With hybrid DFT (HSE06), we obtain for the Mg-Pd-Sn compound Mg2Pd3Sn (Cmmm) a calculated energy band gap of 0.00 eV.
With r2SCAN+rVV10, we obtain for Sr4Rh (Cmce) a calculated energy band gap of 0.00 eV.
Calculations on Zn(H2PO4)2·2H2O (P2_1/c) with GW (G0W0 from r2SCAN) yield a calculated energy band gap of 8.66 eV.
Calculations on magnesium cadmium zinc telluride (Mg2Cd2ZnTe5) (Cm) with hybrid DFT (HSE06) yield a calculated energy band gap of 2.34 eV.
With hybrid DFT (HSE06), we obtain for a random alloy of Hg0.257Cd0.743Te (F-43m) a calculated energy band gap of 1.10 eV.
Calculations on the Mg-Zn-Cu compound Mg4ZnCu3 (P4/mmm) with WC yield a calculated energy band gap of 0.00 eV.
Calculations on a (10-10)-oriented TiAlSiN surface (P6_3mc) (12.3 Å thick) with DFT (r2SCAN) (remark: doubtful: a label or description may not fit the structure that was computed) yield a calculated energy band gap of 0.00 eV.
Calculations on the Mn-Fe-Pt-Pd compound MnFe4Pt3Pd4 (Pmmm) (+1.5% shear, axes [100] and [010]) with HSE12s (remark: not the ground state) yield a calculated energy band gap of 0.00 eV.
With hybrid DFT (HSE06), we obtain for rubidium europium fluoride (Rb3EuF6) (R-3m) a calculated energy band gap of 5.29 eV.
With hybrid DFT (HSE06), we obtain for MgSnZn2O4 (Pmm2) a calculated energy band gap of 0.17 eV.
Calculations on the V-Ta compound V2Ta5 (I4/mmm) with DFT (r2SCAN) yield a calculated energy band gap of 0.00 eV.
Calculations on Hg3ZnSTe3 (R3m) (+2.4% biaxial strain in the (11-20) plane, other dimensions held) with WC yield a calculated energy band gap of 0.00 eV.
With DFT (r2SCAN), we obtain for Sr2Pt4Ge3Bi (P-4m2) a calculated energy band gap of 0.00 eV.
With r2SCAN+U, we obtain for lanthanum magnesium titanium oxide (La4MgTi3O12) (P-1) a calculated energy band gap of 0.76 eV.
With DFT (PBEsol), we obtain for ordered Ru2Si0.5Ge0.5 (P2_1/c) (2/2 superlattice) a calculated energy band gap of 0.00 eV.
Calculations on calcium magnesium manganese oxide (Ca3Mg21Mn4O32) (Cmmm) with hybrid DFT (HSE06) yield a calculated energy band gap of 4.33 eV.
Calculations on Zn4MgSe3Te2 (R3m) with DFT-LDA yield a calculated energy band gap of 0.46 eV.
Calculations on AgIn2AsS2 (I-4m2) with hybrid DFT (HSE06) yield a calculated energy band gap of 0.78 eV.
With DFT (r2SCAN), we obtain for AgInSn (P42/mmc) a calculated energy band gap of 0.00 eV.
Calculations on RbK2AlF6 (P21/c) with hybrid DFT (HSE06) yield a calculated energy band gap of 8.65 eV.
Calculations on bcc SF6 (Im-3m) (at 8 GPa) with LC-ωPBE yield a calculated energy band gap of 15.61 eV.
With hybrid DFT (HSE06), we obtain for CaSO4 (P6_422) a calculated energy band gap of 7.60 eV.
With HSE06+D3, we obtain for N8H32SiTe3Br24 (Pm-3m) a calculated energy band gap of 2.31 eV.
Experiment gives CoB (Pnma) a band gap of 0 eV (a metal, no gap). With DFT (r2SCAN), we obtain for cobalt boride (CoB) (Pnma) a calculated energy band gap of 0.00 eV.
As measured, Al0.75Ga0.25N (alloy, wurtzite, P63mc) has a band gap of 5.25 eV (film, 300 K, deep-UV photoluminescence). Calculations on ordered Al0.75Ga0.25N (Pm-3m) with hybrid DFT (HSE06) yield a calculated energy band gap of 3.35 eV.
Calculations on Ti2Tl6O6S (C2/m) with G0W0 with spin-orbit coupling yield a calculated energy band gap of 2.35 eV.
With hybrid DFT (HSE06), we obtain for indium protactinium fluoride (In3PaF8) (Pm-3m) a calculated energy band gap of 2.92 eV.
With r2SCAN+SOC, we obtain for the Rh-Pt compound RhPt8 (I4/mmm) (+0.75% strain applied along the [001] axis) a calculated energy band gap of 0.00 eV.
Calculations on CaZrBi2 (R-3m) with DFT (PBEsol) yield a calculated energy band gap of 0.00 eV.
With DFT (r2SCAN), we obtain for silver palladium fluoride (Ag2PdF5) (Immm) a calculated energy band gap of 0.75 eV.
Calculations on Hf2ZrTiO8 (Imm2) with DFT (PBEsol) yield a calculated energy band gap of 2.62 eV.
With hybrid DFT (HSE06), we obtain for Na2KAt3 (I4/mmm) a calculated energy band gap of 3.46 eV.